When Sc₃Te₃Se (I4₁32) is calculated with r2SCAN+rVV10, the principal component of the electric field gradient at the selenium site is -1.10 ×10²¹ V/m² and the selenium electric field gradient (EFG) asymmetry parameter is 0.00.

When the (001) surface of BaLaCuTe₃ (Pnma) is calculated with DFT (r2SCAN), the specific surface energy is 0.43 J m⁻².

We ran DFT (r2SCAN) on Bi2ScRhO6 (P21/c) and found that its b-axis hole mass m_h,b is 1.3 m₀, its m* of holes at 8° from the normal to (100) is 1.4 m₀ and its m_h* (8° from c) is 2.2 m₀.

We ran r2SCAN with HSE06 band edges on vanadium at the In position in bixbyite In₂O₃ (Ia3̄) (24d site (0.28, 0, 0.25), growth conditions most favorable to the defect) (remark: further charges may be stable) and found that its energy of formation for net charge +2 with the electron chemical potential at the VBM is -4.15 eV.

When La₂NiRu (P2₁/m) is calculated with DFT (r2SCAN), the hyperbolic bandwidth is 0.00 eV and the average interband contribution to Im(ε) in the 800–2500 nm range is 44.

We ran DFT (r2SCAN) on RbHgInBr6 (P312) and found that its static relative permittivity is 8.8.

When ZrTe (P6̄m2) is calculated with DFT (r2SCAN), the volume is 24.3 Å³ per atom. Measurements on it find a volume of 23.63 Å³/atom (diffraction).

We ran optB86b-vdW on Bi₂Ge₃Te₆ (R3m) and found that its volume is 30.5 Å³ per atom. Experimentally, Bi2Ge3Te6 (R3m) has a volume of 28.37 Å³/atom (diffraction).